DFT results

Sr2MnO4 (space group P21/c); r2SCAN+U; slope of E_g versus pressure 9.5 meV/GPa; theoretical hydrostatic deformation potential of the gap (dE_g/dlnV) -0.75 eV; theoretical direct band gap deformation potential ∂E_g,dir/∂ln V -0.93 eV; logarithmic derivative of the magnetic moment with respect to volume 0.16; bulk modulus B 78.9 GPa; vs lab value: Sr2MnO4 (layered perovskite, I4/mmm): bulk modulus 129 GPa (quoted from earlier high-pressure experiment)
VTaO4 (space group P21/c), (001) surface, 10.0 Å film; HSE06; theoretical band gap 2.56 eV